Simulation summary

compound; symmetry; case; method; remark; volume [Å³/atom]; experiment
Mg3HgS4; P-43m; P = 4 GPa; PBEsol+D3(BJ); -; 21.7; -
Al3GaC2O2; Fmm2; uniaxial [010] strain of +1.6%; GGA-PBEsol; -; 11.5; -
Fr2NbF6; C2/m; -; r²SCAN; -; 20.4; -
HfNiCuAl; F-43m; -; GGA-PBEsol; -; 14.0; -
Ta7Ag; Im-3m; -; GGA-PBEsol; -; 17.4; -
Ir3Ru4; Imm2; -; r²SCAN; -; 13.8; -
NaK2AgO2; I4/mmm; -; r²SCAN; -; 21.2; -
Ti2Fe3Sn2; R3m; -; r²SCAN; -; 16.4; -
Ce2PdPt5Al4; Cmmm; -; r²SCAN; doubtful; 17.9; -
Zr8Co2N; C2/m; +2.4% uniaxial strain along [010]; SevenNet-0 (machine-learned potential); -; 19.1; -
Na3CrTi2Te6; C2/m; -; r²SCAN+rVV10; -; 26.5; -
Fe10CoPd; C2/m; -; r²SCAN; -; 12.1; -
Ge3AsP2; C2/m; -; r²SCAN+rVV10; -; 22.2; -
NbPd6Cu; Amm2; +2% biaxial strain in the (010) plane; GGA-PBEsol; -; 14.8; -
FrCoPO4; Pna21; -; r²SCAN+U; -; 17.5; -
PtCo4Pd; P3m1; -; EAM (force field); -; 12.5; -
LiTlNpF6; P-31c; -; r²SCAN; -; 18.3; -
Rb3PbZn2F9; P-3m1; -; r²SCAN; -; 16.1; -
α-SnSe; Pnma; -; r²SCANh; -; 28.4; SnSe (Fm-3m): volume 27.27 Å³/atom (diffraction)
Zr2Ni2Si; Immm; -; PET-OMat-S (machine-learned potential); -; 15.6; -
C11H8N2; Fdd2; -; r²SCAN+rVV10; -; 9.8; volume 10.32 Å³/atom (153 K, diffraction)
Hf2IrGe2; P4/mbm; -; GGA-PBEsol; -; 16.9; -
NbAg2; Immm; -; DFT-LDA; -; 16.2; -
Nb5C4; I4/m; -; r²SCAN; -; 12.3; -
chalcopyrite CuGaS2; I-42d; -; r²SCAN; -; 18.6; volume 18.75 Å³/atom (diffraction)
K12Ga5Ge7H41; Pm; -; r²SCAN; -; 15.8; -
Ni2WO6; P-1; -; r²SCAN+U; -; 10.6; -
Sc2AlN; P63/mmc; -; HSE; -; 16.1; -
LaErLi2Si2; P-3m1; -; r²SCAN; -; 21.2; -
Ba2Mg6Si2Ge; Imm2; -; PET-OMat-S (machine-learned potential); -; 26.2; -
BaCaAsBr; R-3m; -; r²SCAN; -; 35.0; -
La2CSe; R-3m; -; HSE; -; 24.6; -